With HSE, we obtain for K3Cu3Ta2S8 (space group No. 15) a calculated band gap of 3.20 eV.
Calculations on K4MnNp3O12 (space group No. 229) with HSE yield a calculated band gap of 2.98 eV.
With r²SCAN, we obtain for SrCu2(BO3)2 (space group I-42m) a calculated band gap of 1.48 eV.
Calculations on HfW2C3 (space group No. 164) with HSE yield a calculated band gap of 0.00 eV.
With r²SCAN, we obtain for NaGaS3 (space group No. 4) a calculated band gap of 2.26 eV.
Calculations on ordered TiPdGe0.5Si0.5 (space group No. 160) with HSE12s yield a calculated band gap of 0.83 eV.
Calculations on YTa3O9 (space group No. 11) with HSE yield a calculated band gap of 4.97 eV.
With LDA, we obtain for tungsten telluride (space group No. 160) (+3% (0001) biaxial strain) a calculated band gap of 0.48 eV. As measured, WTe2 (1T' monolayer, Pmn21) has a band gap of 0.06 eV (monolayer, film, ARPES).
With r²SCAN, we obtain for Ti4Fe4Si7 (space group No. 139) a calculated band gap of 0.00 eV.
Calculations on C10H9N3OS (space group P-1) with HSE yield a calculated band gap of 3.68 eV.
With HSE03, we obtain for the (11-20) surface plane of NaLiCuF6 (space group No. 149) (film 5.0 angstroms in thickness) a calculated band gap of 3.66 eV.
Calculations on BaCuPd2F8 (space group No. 2) with r2SCAN+U yield a calculated band gap of 1.32 eV.
With r²SCAN, we obtain for Ce2US6 (space group No. 71) a calculated band gap of 0.29 eV.
With HSE, we obtain for Si41C39 (space group No. 81) a calculated band gap of 1.90 eV.
With HSE, we obtain for TcO3F (space group P21/c) a calculated band gap of 3.88 eV.
With HISS, we obtain for fcc copper (uniaxial strain ∥ [001]: +1%) a calculated band gap of 0.00 eV. Measurements on unstrained Cu (Fm-3m) find a band gap of 0 eV (a metal, no gap).
Calculations on ScHfIrRh (space group No. 216) with LDA yield a calculated band gap of 0.00 eV.
With r²SCAN, we obtain for ZrAgGa (space group No. 12) a calculated band gap of 0.00 eV.
With HSE, we obtain for RhPt2Cu (space group No. 65) a calculated band gap of 0.00 eV.
With HSE, we obtain for CaCo4As12 (space group No. 204) a calculated band gap of 0.00 eV.
Calculations on C6F8O4 (space group No. 2) (at 1.5 GPa) with HSE06+D3(BJ) yield a calculated band gap of 4.38 eV.
With M06-2X, we obtain for Cu2CdSnS2Se2 (space group No. 5) (+1.5% equibiaxial strain in (001), other strain components zero) a calculated band gap of 3.58 eV.
With HSE, we obtain for UNpN4 (space group No. 166) a calculated band gap of 0.00 eV.
With r²SCAN, we obtain for BaScGeF (space group P4/nmm) (-1% biaxial strain in the (110) plane) a calculated band gap of 0.89 eV.
Calculations on CaAgSb (space group No. 186) with PBE0 yield a calculated band gap of 1.23 eV.
With revPBE, we obtain for Ba3Bi2TeO9 (space group P-3c1) a calculated band gap of 2.18 eV.
Calculations on wurtzite beryllia with DD-RSH-CAM yield a calculated band gap of 11.76 eV. Measurements on it find a band gap of 10.6 eV (wurtzite).
With GGA-PBEsol, we obtain for Fr2Ag5AuS4 (space group No. 12) a calculated band gap of 1.86 eV.
With HSE, we obtain for magnesium metaborate (space group No. 60) a calculated band gap of 6.99 eV.
Calculations on YScC3N6 (space group P21/m) (2 + 2 superlattice) with GGA-PBEsol yield a calculated band gap of 2.04 eV.
Calculations on Mn2IrRu2PtAl2 (space group No. 115) with HSEsol yield a calculated band gap of 0.00 eV.
With DD-r2SCANH, we obtain for Er4OsBr4 (space group No. 15) (remark: 4f levels left out) a calculated band gap of 1.64 eV.